First-principles data

r²SCAN gives CrNb₂Te₄ (chromium niobium telluride) (C2/m) a shortest Nb–Te distance of 2.75 Å and a shortest Cr–Te distance of 2.77 Å. r²SCAN gives the (101) surface of MgTi₅O₁₀ (magnesium titanium oxide) (P2₁/m) (4 O termination above MgTiO₂) a scalar surface stress ½ Tr f (positive if tensile) of 1.4 N/m. r²SCAN gives InGaB₂N₄ (I4̄2m) (P = 4.5 GPa) a lowest Γ-point phonon frequency excluding acoustic modes (imaginary reported as negative) of 213.2 cm⁻¹, a κ_l,avg (300 K) of 36.30 W/m·K, a κ_lat ⊥ c at 300 K of 36.06 W/m·K, a c-axis component of the lattice thermal conductivity tensor at 300 K of 36.78 W/m·K and an orientation-averaged phonon thermal conductivity at 300 K for isotopically pure material of 36.91 W/m·K. vdW-DF gives Cu₂MnSnSSe₃ (Cm) a theoretical band gap of 0.0 eV. HSE predicts that C₁₀H₈CaO₁₁Zn (P2/c) has a theoretical band gap of 4.0 eV. r²SCAN+rVV10 predicts that SrPbHgCl₆ (strontium lead mercury chloride) (P3̄1c) has a theoretical band gap of 2.7 eV. r²SCAN with HSE06 band edges gives CoAl on Si(001) (remark: this method failed its lab check) an n-type Schottky barrier of 0.55 eV and a p-type Schottky barrier of 0.57 eV. PBEsol+DMFT at 600 K predicts that MnSi2B2O8 (P-1) has a magnetic-ion contribution to the states at the poorer edge of the DMFT gap (0 if there is no gap or a wide band sets it) of 71 %. HSE gives ZnCd₂Al₃Bi₃Te₃ (Cm) an orientationally averaged effective hole mass (harmonic average) of 0.095 m0 and a mixing energy relative to CdAlBiTe and ZnAlBiTe in the R3m structure of -0.805 meV/atom. r²SCAN predicts that the La-Zn compound La₄Zn (I4/mmm) has a bare conduction-electron plasma energy E_p of 3.64 eV, a lowest principal unscreened plasma frequency of 2.35 eV, a lowest plasmon energy of 9.49 eV, a LSPR quality factor −ε′/ε″ (λ = 633 nm) of 0.29, a solar absorptance α_s (opaque) of 36 % and a light transmittance τ_v of a 10 nm layer of 20 %. r²SCAN+rVV10 predicts that Li₂Ba₂SbP (P6̄m2) has an average volume per atom of 28 Å^3/atom. r²SCAN gives the Sr-Pt-Au compound Sr₆Pt₂Au (P3̄1m) (under biaxial strain of +2.4% in the (0001) plane) (remark: doubtful: the k-mesh, or the interpolation on it, may be too coarse) a DOS near E_F (about ±0.2 eV) of 0.521 states/eV per atom. r²SCAN+rVV10 gives CsNaReS₄ (cesium sodium rhenium sulfide) (P2₁/m) a net spin moment of 0.1 Bohr magnetons per atom. optB86b-vdW predicts that Au3In (I4/mmm) has an average volume per atom of 18 Å^3/atom. In experiments on Au3In (Pmmn), the volume is 17.98 Å³/atom (diffraction). r²SCAN predicts that Hᵢ–V_Ti in anatase (titania) (remark: the host may rearrange around v_Ti–H_i(+1); the host may rearrange around v_Ti–H_i(0)) has a metastable charge-state transition level (0/+) referenced to the VBM of 1.26 eV. r²SCAN+rVV10 gives Zr₂GeSiTe₂ (P4̄m2) a Zr 4d PDOS at E_F (states/eV/Zr atom) of 0.33, a Ge 4s PDOS at E_F (states/eV/Ge atom) of 0.019, a Ge 4p PDOS at E_F (states/eV/Ge atom) of 0.11, a Si 3p PDOS at E_F (states/eV/Si atom) of 0.12, a Te 5s PDOS at E_F (states/eV/Te atom) of 0.006 and a Te 5p PDOS at E_F (states/eV/Te atom) of 0.093.